First-principles data

Crystal, Symmetry, System, Functional, Remark, Result, measured
PaSc3Tc3, R3m, -, DFT (r2SCAN), -, L* 79; a* value 0.00; CIE 1976 b* coordinate 0.00; metric chroma C*_ab 0.00, -
Mg2Rh5GeSi2, P4/mbm, -, DFT (r2SCAN), -, density of states at the Fermi energy 0.25 per eV per atom, -
Mn5SnCl12, C2/m, -, r2SCAN+U+rVV10, -, CBM effective mass 2.00 mₑ, -
NH4CuPO4·H2O, P21/c, -, r2SCAN+rVV10, -, mean atomic volume 8 Å³ per atom, CuPH6NO5 (Pmn21): volume = 8.38 Å³/atom (diffraction)
Tl2MnSnTe4, I-42m, -, r2SCAN+rVV10 shifted to the HSE06 gap, -, refractive index perpendicular to the c axis at 589 nm 4.00; refractive index along the c axis at 589 nm 4.24, -
Ba3InGaSn2, Imm2, "(101) surface plane, Ga-terminated, with In beneath", DFT (r2SCAN), -, work function 3.6 eV, -
K2NiCl5, I4mm, -, r2SCAN+U+rVV10 shifted to the HSE06 gap, -, refractive index in the long-wavelength limit 2.24; clamped-ion dielectric permittivity ε(∞) 5.01; real refractive index (589 nm) 1.39; birefringence in the long-wavelength limit 0.553; optical birefringence at 589 nm 0.104; absorption threshold for vertical transitions at α = 1 μm⁻¹ 1.43 eV, -
CaLaPtAu, Amm2, -, DFT (r2SCAN), -, real dielectric function ε_1(633 nm) 0.96; imaginary part of the dielectric function at 633 nm 6.8, -
Ta3W, Cmmm, -, DFT (r2SCAN), -, L* 75; a* value 1; CIE 1976 b* coordinate 0.00; metric chroma C*_ab 1, -
SrTiGe2O7, C2, holes, r2SCAN + SOC, -, peak thermoelectric power factor per relaxation time at 300 K 9.7 ×10¹⁰ W/(m K² s); peak thermoelectric power factor per relaxation time at 600 K 16 ×10¹⁰ W/(m K² s); peak thermoelectric power factor per relaxation time at 900 K 17 ×10¹⁰ W/(m K² s), -
1T-tin(IV) sulfide, -, "+2.4% strain along the [11-20] axis, no transverse cell relaxation", rev-vdW-DF2, -, lowest zone-center optical phonon frequency (negative if imaginary) 182.7 cm^-1, -
TlRe3Se4Cl2, P-1, -, r2SCAN+rVV10, -, mean atomic volume 24 Å³ per atom, -
germanium(IV) sulfide, Fdd2, uniaxial strain ε = -1.6% along [010], DFT (r2SCAN), doubtful: it relaxed to a cell whose proportions differ from the given one's by over 8%, lowest zone-center optical phonon frequency (negative if imaginary) 34.98 cm^-1, -
barium orthogermanate, P21/c, Ge-site Fe (Fe_Ge), r2SCAN with HSE06 band edges, further charges may be stable, "E_ZPL (electron capture, initial charge 0) 3.01 eV; reorganisation energy λ for electron capture by a centre of charge 0 1.37 eV; average phonon energy for electron capture in charge state 0 73 meV; lower bound on the Huang–Rhys factor S for electron capture in charge state 0 18.7; PL band maximum ħω_max for radiative capture of a CBM electron in charge state 0 1.64 eV", -
Tl (0001) deposited on B-ended aluminium diboride-type TaB2 (0001), -, -, r2SCAN+rVV10, -, "work of separation (WoS) 1.37 J m-2; effective work of adhesion min(W_sep, 2γ_metal) 0.94 J m-2; angle of contact 0 deg; vertical distance across the interface 2.61 Å", -
C12H12ClNO2S3, P-1, -, r2SCAN+rVV10, -, energy above the convex hull 237 meV atom⁻¹; cohesive energy 4.71 eV/atom; density 1.59 g/cc, -
K4Np3MoO12, Im-3m, -, DFT (r2SCAN), -, saturation magnetic polarisation J_s 0.12 T, -
KPuVO5, C2/c, -, DFT (r2SCAN), -, CBM effective mass 4.10 mₑ, -
Sc6Ga2C, Fm-3m, -, DFT (r2SCAN), -, d(log moment)/d(log volume) 2.43; inverse volume compressibility 79.7 GPa, -
Sr2GaAlSe5, Cmc21, "La on Sr's site, site 4a at 0 0.12 0.38, in the growth that favours it most", r2SCAN+rVV10 with HSE06 band edges, -, "E_f(q = +1, E_F = E_VBM) -1.27 eV; E_f(q = 0, E_F = E_VBM) 0.96 eV", -
La2GaAl7, P-4m2, -, DFT (r2SCAN), -, plasma frequency 4.50 eV; rms band velocity at the Fermi level 5.98 ×10⁵ m/s; bulk resistivity × electron mean free path 16.2 ×10⁻¹⁶ Ω m²; smallest principal plasma frequency 4.45 eV; largest principal plasma frequency 4.60 eV; ρ_0λ along the best axis 14.6 ×10⁻¹⁶ Ω m², -
V2Ir3Zn, P4/mmm, -, DFT (r2SCAN), -, electronic density of states N(E_F) with SO coupling 0.54 per eV per atom; cohesive energy including spin-orbit coupling 5.49 eV/atom, -
Ti2Te, P4/nmm, -, r2SCAN+D4, the magnetic order is undecided, net spin moment 0.0 Bohr magnetons per atom, -
P4/mcc TaTe4 (110) on top of Ia-3 La2O3 (110), -, -, r2SCAN+rVV10, this method failed a lab check: work of separation, work of interfacial separation 0.43 J m-2, -
YRu2AlSi, I4mm, -, DFT (PBEsol), -, mean atomic volume 17 Å³ per atom, -
cubic BaTiO3, Pm-3m, -, hybrid DFT (HSE06), -, theoretical band gap E_g 3.3 eV, "band gap = 3.41 eV (thermal gap from high-temperature equilibrium conductivity (above 600 C), conductivity minimum vs PO2)"
Hf2Pd2AlBi, I-42d, -, DFT (r2SCAN), -, number of electrons in occupied 5d states per Hf atom 2.9; normalized first moment of the occupied Hf 5d projected density of states about the VBM -2.28 eV; number of electrons in occupied 4d states per Pd atom 9.1; normalized first moment of the occupied Pd 4d projected density of states about the VBM -4.14 eV; number of electrons in occupied 3p states per Al atom 2.5; normalized first moment of the occupied Al 3p projected density of states about the VBM -2.07 eV, -
InGaSe2I2, Cm, -, DFT-LDA, -, lowest zone-center optical phonon frequency (negative if imaginary) 25.91 cm^-1, -
Sr3Nb2O8, R-3m, conduction-band electrons, HSE06 + SOC, -, peak relaxation-time-normalized power factor at 600 K with S at least 100 μV K⁻¹ in absolute value 8.0 ×10¹⁰ W/(m K² s), -
Ti5Co4In, P4/mmm, -, DFT (r2SCAN), -, worst-axis resistivity scaling figure of merit ρ_0 × λ 34.2 ×10⁻¹⁶ Ω m²; current spin polarisation P 46 %, -
CaSc2O4, Cmcm, -, DFT (r2SCAN), -, mean atomic volume 12 Å³ per atom, CaSc2O4 (Pnma): volume = 12.20 Å³/atom (diffraction)
Mg6TiO8, Fm-3m, -, DFT (r2SCAN), -, ΔE_f -3.0 eV/atom, -